Computed values

Calculations on Ag3Cu2F7 in #139 with r²SCAN yield a heat of formation of -1.46 eV per atom.
With r²SCAN, we obtain for SrGa4Al3 in P4/mmm an elastic constant C11 of 87.1 GPa, an elastic constant C12 of 56.3 GPa, an elastic constant C13 of 32.2 GPa, an elastic constant C33 of 128 GPa, an elastic constant C44 of 40.1 GPa and an elastic constant C66 of 14.5 GPa.
With r²SCAN, we obtain for Sr4YbF10 in #139 an intraband plasma frequency of 0.60 eV, a Fermi-surface rms average of vF of 1.37 ×10⁵ m/s, a figure of merit ρ0λ of 406 ×10⁻¹⁶ Ω m², a lowest plasma frequency ωp of 0.52 eV, a maximum plasma energy ħω_p of 0.63 eV and a resistivity scaling figure of merit ρλ for the best axis of 362 ×10⁻¹⁶ Ω m².
With HSE06+BSE, we obtain for SrZrAs2O8 in #12 an EB of the lowest-lying direct exciton of 0.900 eV, an EX (lowest bright state) of 4.581 eV and a refractive index n at 589 nm with electron-hole interaction of 1.885.
With r2SCAN + SOC, we obtain for Cd4BeTe5 in #82 an a-axis electrical conductivity per relaxation time σ/τ of the undoped material at 900 K of 0.00087 ×10¹⁸ per Ω m s and a σc/τ (undoped, 900 K) of 0.00088 ×10¹⁸ per Ω m s.
Calculations on NiAs-type RhTe with r²SCAN yield a frequency of the most intense Raman mode of 140 cm-1.
Calculations on negative charge carriers (e⁻) in double perovskite Ca2AlNbO6 with r2SCAN + SOC yield an absolute Seebeck coefficient S(T = 900 K) at doping level N = 1e+18 cm⁻³ of -818 μV K⁻¹, an absolute Seebeck coefficient S(T = 900 K) at doping level N = 1e+19 cm⁻³ of -620 μV K⁻¹, an absolute Seebeck coefficient S(T = 900 K) at doping level N = 1e+20 cm⁻³ of -422 μV K⁻¹ and an absolute Seebeck coefficient S(T = 900 K) at doping level N = 1e+21 cm⁻³ of -230 μV K⁻¹.
Calculations on Pd3Pb in contact with aluminum phosphide (110) with r²SCAN yield a specific interfacial energy of 0.27 J/m2.
With r²SCAN, we obtain for YIrO5 in C2/c a magnetic moment per atom of 0.00 μB/atom.
Calculations on a-Ni0.66Si0.27P0.07 with r²SCAN (remark: a learned potential made the glass; some cells are partly ordered; this method failed its lab check) yield a combined electronic and vibrational thermal conductivity at 600 K of 10.1 W/m·K.
As measured, unstrained RbCdCl3 (Pnma) has a volume of 26.90 Å³/atom (diffraction). With GGA-PBEsol, we obtain for RbCdCl3 in #194 (-1.5% biaxial strain in the (10-10) plane) an average volume per atom of 27.8 Å³/atom.
Calculations on Ga17Al12 in #217 with r²SCAN yield a ⟨q_Bader⟩(Ga) of -0.35 e and a ⟨q_Bader⟩(Al) of 0.49 e.
Calculations on ScFeAl in #38 with r²SCAN yield a volume magnetization μ0M of 0.41 T and a DOS spin polarization at EF of -16 %.
Calculations on Fe2V4O13 in #14 with r2SCAN+U yield a calculated band gap Eg of 2.61 eV.
Calculations on R-3m CaCN2(11-20) on F-43m InP(110) with r2SCAN+rVV10 yield a work of separation per unit area of 0.824 J/m2, a shortest nearest-neighbor distance across the interface of 2.34 Å and an interface dipole Δ of -1.58 eV.
With HSE, we obtain for CdZn7Se8 in #216 a calculated SOC-corrected band gap of 2.08 eV.
Calculations on Dy4B6O15 in #15 with r²SCAN (remark: 4f levels left out) yield a band-gap shift per unit pressure of 1.8 meV/GPa, a calculated dE_g/d ln V of -0.31 eV, a calculated dE_g^dir/d ln V of -0.16 eV and a bulk modulus B of 171 GPa.
Calculations on Co2Si(P2O7)2 in #15 (at 600 K) with r2SCAN+U yield a phonon thermal conductivity (κph) of 1.8 W/m·K, a lattice thermal conductivity κl in the absence of isotopic disorder of 1.8 W/m·K, a lattice thermal conductivity κL for 100 nm grains of 1.7 W/m·K, a lattice thermal diffusivity of 0.62 mm²/s, a constant-volume volumetric heat capacity ρc_v of 2.93 MJ/(m³ K) and a specific-heat-weighted anharmonic phonon linewidth in percent of frequency of 4.9.
Calculations on Na3Sc2PuSe6 in #12 with r²SCAN yield a ⟨q_Bader⟩(Na) of 0.86 e, a ⟨q_Bader⟩(Sc) of 1.82 e, a ⟨q_Bader⟩(Pu) of 1.73 e and a ⟨q_Bader⟩(Se) of -1.33 e.
Calculations on Zr2(BO4)(PO4) in I-4m2 with r²SCAN yield a bulk modulus K of 223 GPa.
Calculations on BaCdGe in #194 with r2SCAN + SOC (remark: The undoped crystal's own electrons and holes change the coefficient by 10 μV/K or more up to 10²⁰ per cm³ at 300 K, up to 10²⁰ at 600 K and up to 10²⁰ at 900 K, and the second set's often at heavier doping and lower temperature too. Those values, of which some even have their sign reversed, hang on the overlap, and on giving electrons and holes the same relaxation time. r2SCAN can close a real gap. HSE06 gives these bands no gap) yield a thermopower S (undoped, a direction, 300 K) of -4 μV K⁻¹, a thermopower S (undoped, a direction, 600 K) of 3 μV K⁻¹, a thermopower S (undoped, a direction, 900 K) of 7 μV K⁻¹, a Seebeck tensor component Scc at room temperature without doping of -42 μV K⁻¹, a Seebeck tensor component Scc at 600 K without doping of -61 μV K⁻¹ and a Seebeck tensor component Scc at 900 K without doping of -73 μV K⁻¹.
Calculations on BaCoP2O7 in P-1 (at 300 K) with r2SCAN+U yield a phonon thermal conductivity (κph) of 1.9 W/m·K, a lattice thermal conductivity κl in the absence of isotopic disorder of 1.9 W/m·K, a lattice thermal conductivity κL for 100 nm grains of 1.5 W/m·K, a lattice thermal diffusivity of 0.90 mm²/s, a constant-volume volumetric heat capacity ρc_v of 2.13 MJ/(m³ K) and a specific-heat-weighted anharmonic phonon linewidth in percent of frequency of 2.5.
Calculations on La2Mg6Ga3 in #189 with r²SCAN yield an ε2^inter(0.5 eV) of 68, an ε2^inter(0.75 eV) of 43, an ε2^inter(1 eV) of 36, an ε2^inter(1.25 eV) of 28, an ε2^inter(1.5 eV) of 22 and an ε2^inter(2 eV) of 20.
Calculations on Sr2AuP in #225 with PET-OMAD-S (machine-learned potential) yield a GH of 29.17 GPa, a VRH-averaged elastic modulus E of 73.12 GPa, an elastic modulus C11 of 106.9 GPa, an elastic modulus C12 of 20.60 GPa, an elastic modulus C44 of 22.35 GPa and a Poisson's ratio (Hill) of 0.253.